Rh3Cu2In (P4/mmm); PET-OMat-S (machine-learned potential) (remark: without LO-TO splitting); maximum zone-center phonon frequency (no LO-TO splitting): 222 cm⁻¹
Ru2PtAl3 (P4/mmm); PBEsol (remark: without LO-TO splitting); maximum zone-center phonon frequency (no LO-TO splitting): 357 cm⁻¹
trigonal CSi3 (No. 164); r²SCAN (remark: without LO-TO splitting); maximum zone-center phonon frequency (no LO-TO splitting): 737 cm⁻¹
monoclinic AcLaLi4K2As4 (No. 12); r²SCAN (remark: without LO-TO splitting); maximum zone-center phonon frequency (no LO-TO splitting): 384 cm⁻¹
tetragonal AlHg3La (No. 107), (001) plane strained biaxially by -0.5%; SevenNet-l3i5 (machine-learned potential) (remark: without LO-TO splitting); maximum zone-center phonon frequency (no LO-TO splitting): 269 cm⁻¹
Co5Pd2 (C2/m); SevenNet-0 (machine-learned potential) (remark: without LO-TO splitting); maximum zone-center phonon frequency (no LO-TO splitting): 221 cm⁻¹
cubic Mg2Ge; r²SCAN (remark: without LO-TO splitting); maximum zone-center phonon frequency (no LO-TO splitting): 264 cm⁻¹
Li3TaO4 (C2/m); r²SCAN (remark: without LO-TO splitting); maximum zone-center phonon frequency (no LO-TO splitting): 761 cm⁻¹
monoclinic BaTiAs2O8 (No. 12); r²SCAN (remark: without LO-TO splitting); maximum zone-center phonon frequency (no LO-TO splitting): 946 cm⁻¹
orthorhombic FeLuSi (No. 62); PBEsol (remark: without LO-TO splitting); maximum zone-center phonon frequency (no LO-TO splitting): 365 cm⁻¹
monoclinic VHfO4 (No. 13); r2SCAN+U (remark: without LO-TO splitting); maximum zone-center phonon frequency (no LO-TO splitting): 792 cm⁻¹
monoclinic TiK2S3 (No. 15); r2SCAN+rVV10 (remark: without LO-TO splitting); maximum zone-center phonon frequency (no LO-TO splitting): 479 cm⁻¹
triclinic C4H4O2 (No. 2), at 1 GPa; HSE06+D3 (remark: without LO-TO splitting); maximum zone-center phonon frequency (no LO-TO splitting): 3150 cm⁻¹
monoclinic NiAsF (No. 4); r²SCAN (remark: without LO-TO splitting); maximum zone-center phonon frequency (no LO-TO splitting): 426 cm⁻¹
rutile GeO2 (P42/mnm), +5.4% shear strain between [001] and [100]; rigid-ion Morse (force field) (remark: without LO-TO splitting); maximum zone-center phonon frequency (no LO-TO splitting): 980 cm⁻¹ [measured: unstrained GeO2 (rutile, P42/mnm): highest zone-centre phonon 870 cm⁻¹ (single crystal, B2g, Raman)]
hexagonal NbS (No. 187), under biaxial strain of +2% in the (10-10) plane, other dimensions fixed; SevenNet-0 (machine-learned potential) (remark: without LO-TO splitting); maximum zone-center phonon frequency (no LO-TO splitting): 238 cm⁻¹
rhombohedral VCu3Se3Te (No. 160), in the Cu3VS3Te lattice; PET-OMAD-S (machine-learned potential) (remark: without LO-TO splitting); maximum zone-center phonon frequency (no LO-TO splitting): 341 cm⁻¹
hexagonal AlCuNb (No. 194); MACE-MPA-0 (machine-learned potential) (remark: without LO-TO splitting); maximum zone-center phonon frequency (no LO-TO splitting): 317 cm⁻¹
Ti2ZrN3 (I4/mmm); PBEsol (remark: without LO-TO splitting); maximum zone-center phonon frequency (no LO-TO splitting): 605 cm⁻¹
monoclinic Bi3Ba2Au8As (No. 6); MACE-MPA-0 (machine-learned potential) (remark: doubtful: it relaxed to a cell whose proportions differ from the given one's by over 8%; without LO-TO splitting); maximum zone-center phonon frequency (no LO-TO splitting): 139 cm⁻¹
tetragonal TiHfSi (No. 129), uniaxially strained by +2.4% along [110]; r²SCAN (remark: without LO-TO splitting); maximum zone-center phonon frequency (no LO-TO splitting): 362 cm⁻¹
trigonal W7Hf2 (No. 164); PET-OMat-S (machine-learned potential) (remark: without LO-TO splitting); maximum zone-center phonon frequency (no LO-TO splitting): 190 cm⁻¹
rhombohedral Al4BAs5 (No. 160); PBEsol (remark: without LO-TO splitting); maximum zone-center phonon frequency (no LO-TO splitting): 624 cm⁻¹
cubic PtNiMnSc (No. 216); PBEsol (remark: without LO-TO splitting); maximum zone-center phonon frequency (no LO-TO splitting): 255 cm⁻¹
cubic BAs (F-43m); LDA (remark: without LO-TO splitting); maximum zone-center phonon frequency (no LO-TO splitting): 701 cm⁻¹ [measured: highest zone-centre phonon 698 cm⁻¹ (zinc blende, single crystal, 294 K, Raman spectroscopy)]
orthorhombic In2RuFeSc2 (No. 38); PBEsol (remark: without LO-TO splitting); maximum zone-center phonon frequency (no LO-TO splitting): 281 cm⁻¹
NaFe(SeO3)2 (Pnma); r2SCAN+U (remark: has imaginary modes; without LO-TO splitting); maximum zone-center phonon frequency (no LO-TO splitting): 854 cm⁻¹
rhombohedral Sn2IrLiO6 (No. 146); PBEsol (remark: without LO-TO splitting); maximum zone-center phonon frequency (no LO-TO splitting): 604 cm⁻¹
tetragonal AgNi4Ca2As3 (No. 115); PET-OMat-S (machine-learned potential) (remark: without LO-TO splitting); maximum zone-center phonon frequency (no LO-TO splitting): 264 cm⁻¹
orthorhombic Pt4MoV (No. 47); MACE-MPA-0 (machine-learned potential) (remark: without LO-TO splitting); maximum zone-center phonon frequency (no LO-TO splitting): 217 cm⁻¹
cubic InPd3 (No. 221); MACE-MPA-0 (machine-learned potential) (remark: without LO-TO splitting); maximum zone-center phonon frequency (no LO-TO splitting): 172 cm⁻¹
rock-salt KBr; r2SCAN+rVV10 (remark: without LO-TO splitting); maximum zone-center phonon frequency (no LO-TO splitting): 125 cm⁻¹ [measured: KBr (Fm-3m): highest zone-centre phonon 115 cm⁻¹ (film, far-infrared transmission)]